formula	unit cell volume (lab-measured)
Nb3In (Pm-3n, 8 atoms per cell, experimental column of Table I)	149.1 Å³, or 18.64 Å³ per atom
C11H8F3OS (P-1, Z = 2, 298 K, diffraction)	541.7 Å³, or 11.29 Å³ per atom
CuBi2O4 (P4/ncc, 28 atoms per cell, 30 K, diffraction)	418.8 Å³, or 14.96 Å³ per atom
NdBRh3 (Pm-3m, Z = 1, diffraction)	74.62 Å³, or 14.92 Å³ per atom
FeTa2O6 (tapiolite (trirutile), P42/mnm, Z = 2)	208.6 Å³, or 11.59 Å³ per atom
Sr2NdBiO6 (P21/c, 20 atoms per cell, diffraction)	308.1 Å³, or 15.40 Å³ per atom
NaLi2N (Cmmm, 8 atoms per cell, diffraction)	108.3 Å³, or 13.53 Å³ per atom
BaMoO4 (scheelite, I41/a, 24 atoms per cell, X-ray diffraction)	404.9 Å³, or 16.87 Å³ per atom